Simulation summary

monoclinic C$_{6}$H$_{16}$Br$_{4}$N$_{2}$Pb in P2$_{1}$/c was studied in r2SCAN+rVV10, where its cell volume per atom equals 13.0 A^3/atom. Experimentally, it has a volume of 13.35 Å³/atom (173 K, diffraction).

Within PBEsol, orthorhombic PbHfS$_{3}$ in Pnma is found to have a cell volume per atom of 22.4 A^3/atom. Measurements on PbHfS3 (Pnma) find a volume of 23.40 Å³/atom (diffraction).

CdGaSbSe in R3m (-3% biaxial strain in the (0001) plane) was studied in HSE06, where its cell volume per atom equals 27.7 A^3/atom.

monoclinic Au$_{5}$Sn in C2 was studied in r2SCAN, where its cell volume per atom equals 18.4 A^3/atom. Measurements on Au5Sn (R32) find a volume of 17.88 Å³/atom (diffraction).

PtAg7 in Fm-3m was studied in MACE-MPA-0 (machine-learned potential), where its cell volume per atom equals 17.6 A^3/atom.

Within r2SCAN, orthorhombic Ti$_{5}$Si$_{2}$As$_{2}$ in Cmce is found to have a cell volume per atom of 15.7 A^3/atom.

Within r2SCAN, orthorhombic K$_{2}$Ta$_{2}$O$_{3}$F$_{6}$ in Pnma is found to have a cell volume per atom of 15.8 A^3/atom. In the lab, it shows a volume of 15.90 Å³/atom (diffraction).

orthorhombic LaPO$_{4}$ in Pnma (NSP calculation) was studied in r2SCAN+rVV10, where its cell volume per atom equals 13.7 A^3/atom. When LaPO4 (P21/c) is measured, the volume is 12.66 Å³/atom (diffraction).

Within r2SCAN, Mo20ZnB11 in P422 (no spin) is found to have a cell volume per atom of 12.0 A^3/atom.

BaNi2Al3 in Cmcm was studied in r2SCAN, where its cell volume per atom equals 18.0 A^3/atom.

TaTi5C3 in P31m was studied in r2SCAN, where its cell volume per atom equals 13.3 A^3/atom.

rhombohedral Sr$_{2}$CuO$_{2}$I in R-3m (-0.8% (0001) biaxial strain) was studied in WC, where its cell volume per atom equals 23.2 A^3/atom.